DFT results

| compound | space group | case | theory | remark | result | expt. |
|---|---|---|---|---|---|---|
| AgInF6 (silver indium fluoride) | R-3 | - | r²SCAN | - | distance to the convex hull 41 meV per atom; cohesion energy 3.26 eV/atom; calculated density 5.03 g cm⁻³ | - |
| R-3 Y6WO12(10-11) on P3121 AlPO4(0001) | - | - | r2SCAN+rVV10 | - | ideal work of separation 2.51 J/m2; closest atomic contact across the interface 1.73 Å; interface dipole -0.375 eV | - |
| Rb2AgNbS4 (rubidium silver niobium sulfide) | Fddd | V_S center | DD-RSH-CAM | further charges may be stable | (1+/0) donor level above the valence band 1.81 eV; (1+/0) donor level below the conduction band 2.41 eV | - |
| Ir2CoSi (iridium cobalt silicide) | Cmcm | 193Ir Mössbauer parameters | r²SCAN | - | isomer shift at Ir nuclei with respect to a metallic Ir absorber -0.42 mm/s | - |
| YMg3N3 (yttrium magnesium nitride) | P6_3/mmc | - | the study of doping limits (r2SCAN, against HSE06's band edges) | - | p-type doping limit relative to the valence band maximum 0.69 eV; depth of the n-type pinning level below the bottom of the conduction band 0.41 eV; max(n-type doping limit below CBM, p-type doping limit above VBM) 0.69 eV | - |
| Rb2Po5 | C2/m | - | r2SCAN+rVV10 | - | real part of the dielectric function at 633 nm 7.2; dielectric loss factor ε″ at 633 nm wavelength 15 | - |
| ZnVAlO4 (zinc vanadium aluminum oxide) | Imma | collinear AFM, moments changing sign from one (110) plane to the next | r²SCAN | - | volume 10.0 Å^3/atom | - |
| C4H10CoKN2O7 | P2/c | - | r2SCAN + SOC | - | spin splitting ΔE_VB 0.00 meV; linear-in-k valence-band spin-splitting parameter 0.00 eV Å; CB spin splitting 0.00 meV; spin-splitting coefficient α_CB 0.00 eV Å | - |
| TiSn2O6 (titanium tin oxide) | P4_2/mnm | for T = 300 K | r²SCAN | - | lattice heat conductivity 19 W m-1 K-1; isotope-pure lattice thermal conductivity (LTC) 19 W m-1 K-1; phonon thermal conductivity κ_ph in grains of size 100 nm 11 W m-1 K-1; lattice thermal diffusivity α_L 7.0 mm²/s; volumetric heat capacity at constant volume 2.67 MJ/(m³ K); heat-capacity-weighted anharmonic linewidth (% of frequency) 1.4 | - |
| TiWB (titanium tungsten boride) | Cmcm | - | r²SCAN | - | reflectivity at 450 nm 51 %; reflectivity at 550 nm 51 %; reflectivity at 633 nm 54 %; reflectivity at 650 nm 54 % | - |
| MoIr2Ge3 (molybdenum iridium germanide) | Pmc2_1 | - | HSE | - | calculated energy gap 0.00 eV | - |
| Ga2Al2N3P | Cmm2 | ε_biax = +1.5% in the (001) plane | GGA-PBEsol | - | volume 13.1 Å^3/atom | - |
| Tutton salt Rb2Mg(SeO4)2·6H2O | - | - | r²SCAN | - | enthalpy of formation -1.28 eV/atom | - |
| CuI(110) (F-43m) with a MnO(100) (Fm-3m) overlayer, coincidence cell 2 | - | - | r2SCAN+rVV10 with HSE06 band edges | - | valence-band offset (MnO minus CuI) 0.631 eV; conduction-band offset (MnO minus CuI) 1.08 eV | - |
| Ca6AgGa5 intermetallic | Cmmm | - | r²SCAN | - | unscreened free-electron (Drude) plasma energy 5.11 eV; smallest principal value of unscreened ħω_p 4.87 eV; lowest plasmon energy 11.30 eV; quasi-static Q_LSPR (−ε_1/ε_2) at 633 nm 0.83; absorptance averaged over the solar spectrum in the opaque limit 31 %; T_lum (film thickness 10 nm) 40 % | - |
| SrSnBr4 (strontium tin bromide) | C2/m | - | r2SCAN + SOC | - | spin splitting ΔE_VB 0.00 meV; linear-in-k valence-band spin-splitting parameter 0.00 eV Å; CB spin splitting 0.00 meV; spin-splitting coefficient α_CB 0.00 eV Å | - |
| K3Li2Ba3Al4O2(BO3)6F | P-62c | - | r²SCAN | - | volume 14.0 Å^3/atom | - |
| C5H9N3O2 | P2_1/c | - | r2SCAN+rVV10 | - | distance to the convex hull 194 meV per atom; cohesion energy 4.50 eV/atom; calculated density 1.46 g cm⁻³ | - |
| HfAu2Zn intermetallic | P4/mmm | - | r²SCAN | - | EFG asymmetry parameter η at the Hf site 0.00; zz component of the Zn electric-field-gradient tensor in its principal axis system 0.22 ×10²¹ V/m²; EFG asymmetry parameter η at the Zn site 0.00 | - |
| ZrReSe3Te | P3m1 | at 4 GPa | r2SCAN+rVV10 | - | lowest ω_opt(Γ) (< 0 if imaginary) 27.87 cm⁻¹ | - |
| Pb(IO3)2 | Pbcn | - | r2SCAN+rVV10 | - | average Bader charge of Pb 1.52 e; average Bader charge of I 2.72 e; average Bader charge of O -1.16 e | - |
| La4CoCd | F-43m | - | r²SCAN | - | interstitial electron count per f.u. 0.13 | - |
| Sc8Zr2ZnHg intermetallic | I4/mmm | +1% uniaxial deformation along [110] | PET-OMAD-S (machine-learned potential) | without LO-TO splitting | highest-frequency Γ mode without LO–TO splitting 207 cm⁻¹ | - |
| PtAgBi6 | R-3 | - | r2SCAN+rVV10 | metallic, and in good metals electrons carry most of the heat | bulk-to-shear modulus ratio 4.29; longitudinal speed of sound 2.34 km s⁻¹; v_t 0.99 km s⁻¹; average sound speed v_avg 1.12 km s⁻¹; Debye temperature T_D 109 K; κ_min 0.26 W m-1 K-1 | - |
| Rb2SrCdP2 (rubidium strontium cadmium phosphide) | Pmc2_1 | - | r2SCAN+rVV10 shifted to the HSE06 gap | - | static refractive index n(0) 2.75; ion-clamped dielectric constant 7.55; refractive index at a wavelength of 589 nm 3.16; static electronic birefringence 0.068; birefringence at 589 nm 0.047; photon energy at which the direct absorption coefficient reaches 1 μm⁻¹ 1.33 eV | - |
| Na5Tb4Si4O16F | I-4 | - | r²SCAN | - | zz component of the Si electric-field-gradient tensor in its principal axis system 1.19 ×10²¹ V/m²; EFG asymmetry parameter η at the Si site 0.26; zz component of the F electric-field-gradient tensor in its principal axis system -4.02 ×10²¹ V/m²; EFG asymmetry parameter η at the F site 0.00 | - |
| In2GaAlN4 (indium gallium aluminum nitride) | Amm2 | +0.5% uniaxial deformation along [100] | HSE | - | unit-cell parameter a 3.330 Å; unit-cell edge length b 6.631 Å; cell length c 9.452 Å; calculated density 6.084 g cm⁻³; average distance from each atom to its closest neighbor 1.984 Å; distance from gallium to the closest atom in its first coordination shell 1.963 Å | - |
| MgIn5S8 (magnesium indium sulfide) | F-43m | - | r2SCAN, from the Fermi surface | - | average plasma frequency ω_p 2.81 eV | - |
| CoCr3(PO4)6 | P1 | - | r2SCAN+U | - | average Bader charge of Co 1.94 e; average Bader charge of Cr 2.27 e; average Bader charge of P 3.90 e; average Bader charge of O -1.34 e | - |
| BaTa2O6 | P-31m | +1.6% biaxial strain in the (0001) plane, other dimensions held | r²SCAN | - | total energy per atom referenced to zero strain 7.914 meV per atom; average in-plane stress (tensile positive) 5.275 GPa | - |
| fluorite CaF2 | - | - | PET-OMAD-S (machine-learned potential) | - | volume 13.3 Å^3/atom | volume = 13.59 Å³/atom (298 K, diffraction) |
| amorphous C93H7 (density 2.408 g/cm³) | - | - | r2SCAN+rVV10 | a learned potential made the glass | harmonic lattice specific heat C_V at 500 K 1.30 J/g·K; harmonic lattice specific heat C_V at 600 K 1.48 J/g·K | - |